DFT-PBE run on ordered Zr0.75Ti0.25NiSn (space group No. 215) finished: transverse wave speed cT in a polycrystalline solid = 3.089 km s⁻¹, ΘD (elastic) = 383.6 K
DFT-PBE run on La2Te (space group No. 139) finished: atomic volume = 33.8 A^3/atom
DFT-PBE run on GeSnO3 (space group No. 87), at 0.5 GPa finished: electron effective mass = 1.06 m_0
DFT-PBEsol run on PbGe3O8 (space group No. 71) finished: electron effective mass = 0.15 m_0
MACE-MPA-0 (machine-learned potential) run on PtNb (space group No. 194) finished: minimum optical phonon frequency ω_min at the Γ point (imaginary modes negative) = 52.13 cm-1
DFT-r2SCAN run on NaBiO3 (space group Fd-3m) finished: atomic volume = 15.5 A^3/atom; vs experiment: NaBiO3 (R-3): volume 14.30 Å³/atom (diffraction)
DFT-r2SCAN run on TaLiS2 (space group No. 11) finished: ρ_calc = 6.49 g/cm³, E_hull (compound itself excluded from the hull) = 90 meV/atom, cohesive energy per atom = 5.22 eV per atom, DOS at the Fermi level = 0.20 per eV per atom
DFT-PBEsol run on Be2Rh (space group No. 139) finished: atomic volume = 9.7 A^3/atom
DFT-HSE06 run on B1 PbSe, tin substituting for lead, 1 in 16 finished: calculated largest eigenvalue gap in the neighborhood of the Fermi level = 0.448 eV, calculated electronic gap between occupied and empty levels = 0.448 eV; vs experiment: undoped PbSe (Fm-3m): band gap 0.27 eV (powder, diffuse reflectance)
DFT-HSE06 run on BiBO3 (space group No. 167) finished: calculated smallest direct gap = 4.46 eV
DFT-PBEsol run on Zn2CaSb2 (space group No. 164) finished: minimum optical phonon frequency ω_min at the Γ point (imaginary modes negative) = 38.96 cm-1
DFT-PBEsol run on rock-salt BaSe (space group Fm-3m), +1% biaxial strain in the (001) plane finished: VRH shear modulus G = 22.13 GPa, Young's modulus (Voigt–Reuss–Hill average) = 55.45 GPa, energy difference ΔE with respect to the unstrained lattice = 1.972 meV/atom, average of the two in-plane principal stresses (tension taken as positive) = 0.962 GPa, Poisson's ratio νH in the Hill approximation = 0.253
DFT-HSE06 run on wurtzite ZnTe (space group P63mc), +2.4% uniaxial strain along [0001], other dimensions held finished: calculated lowest direct band-gap energy E_dir = 2.112 eV; vs experiment: ZnTe (P63mc): band gap 2.3 eV (nanostructure, micro-photoluminescence of single nanowires at room temperature)
VASP (PBEsol with hybrid band edges) run on MgTe:N (50% ZnTe, [N] = 10^16 cm⁻³, growth temperature 1000 °C, anion share 0.3) finished: log10 hole carrier concentration (cm-3) = 15.89, log10(compensating charge concentration [cm^-3]) = 15.06, supersaturation expressed as a chemical potential difference = -0.348 eV
r2SCAN+U run on Mn2Mg4SiO8 (space group No. 139) finished: magnetic moment per atom = 0.00 μB per atom
DFT-PBEsol run on D022 TaAl3 (space group I4/mmm), -3.6% biaxial strain in the (110) plane, other dimensions held finished: density of states within about 0.2 eV of the Fermi energy = 0.132 states/eV per atom, direction-averaged ρλ = 54.83 10⁻¹⁶ Ω m², energy difference ΔE with respect to the unstrained lattice = 50.98 meV/atom, average of the two in-plane principal stresses (tension taken as positive) = -15.90 GPa